First-principles data

| Formula | Space group | Case | Theory | Remark | Calculated band gap [eV] | lab value |
|---|---|---|---|---|---|---|
| monoclinic ZnInAsTe | Cc | - | HSE06+D3 | - | 1.37 | - |
| Cs2Mo4O13 | P63 | - | r2SCAN+U | - | 3.22 | - |
| tetragonal Pr6Fe13Ge | I4/mcm | - | r2SCAN | 4f levels left out | 0.00 | - |
| GeO | Pca21 | - | HSE06 | - | 2.71 | - |
| tetragonal Rb2SrCaP2 | P-4m2 | - | HSE06 | - | 1.97 | - |
| Na2CdSiSeS3 | Cm | - | SOGGA11-X | - | 5.10 | - |
| monoclinic FeCo4Al | C2/m | - | r2SCAN | - | 0.00 | - |
| A15 Nb3Si | Pm-3n | +2% biaxial strain in the (001) plane | MS2 | - | 0.00 | unstrained Nb3Si (Pm-3n): band gap 0 eV (a metal, no gap) |
| trigonal Mg2Al2Se5 | P-3m1 | - | HSE06 | - | 2.07 | - |
| tetragonal NaLaPb2O6 | P4/mmm | - | r2SCAN | - | 0.00 | - |
| orthorhombic Ag2CdSiS2Se2 | Fmm2 | - | r2SCANh | - | 1.55 | - |
| monoclinic GaRhF6 | C2/m | - | HSE06 | - | 4.12 | - |
| rhombohedral MoCo3Si4 | R3 | - | PBEsol | - | 0.00 | - |
| rhombohedral IrGaSi6 | R-3m | - | HSE06 | - | 0.00 | - |
| tetragonal AmOBr | P4/nmm | - | HSE06 | - | 2.29 | - |
| monoclinic NaIrCl4 | C2/m | - | HSE06 | - | 3.04 | - |
| tetragonal LaCuNb2O7 | P4/mmm | - | HSE06 | - | 1.45 | - |
| monoclinic In3Al2P2N2As | Pm | [001] axis strained uniaxially by +1% | HSEsol | - | 0.00 | - |
| tetragonal Mg2MnF6 | P42/mnm | - | HSE06 | - | 5.48 | - |
| Sn2InN | R3m | - | HSE06 | - | 0.00 | - |
| TlAsTe2 | R3m | - | HSE06 | - | 0.51 | TlAsTe2 (amorphous): optical gap 0.62 eV (300 K) |
| orthorhombic Ba3ZnO4 | Pmc21 | - | HSE06 | - | 3.25 | - |
| triclinic Cd16RuSi15N32 | P1 | - | HSE06 | - | 1.54 | - |
| rhombohedral Na3Er3TeS8 | R-3m | - | HSE06 | 4f levels left out | 2.42 | - |
| monoclinic KAgBeBr4 | P21/m | - | HSE06 | - | 4.41 | - |
| CsCr3Se3 | P63/m | - | HSE06 | - | 1.68 | - |
| Zr5C4 | P-1 | - | r2SCAN | - | 0.00 | - |
| Ni7PtGa16S32 | Cm | - | HSE06 | - | 1.08 | - |
| trigonal ordered Ge0.75Si0.25 | P3m1 | ε_biax = -1% in the (0001) plane | PBEsol | doubtful: the gap is so narrow that the bands may be crossed or inverted | 0.08 | - |
| rhombohedral Al2CO | R-3m | - | GW (G0W0 from r2SCAN) | - | 2.30 | - |
| orthorhombic SrYAgTe3 | Cmcm | - | PBEsol | - | 0.65 | - |
| monoclinic Fr3Rb2(O2)4 | C2/m | - | HSE06 | - | 0.00 | - |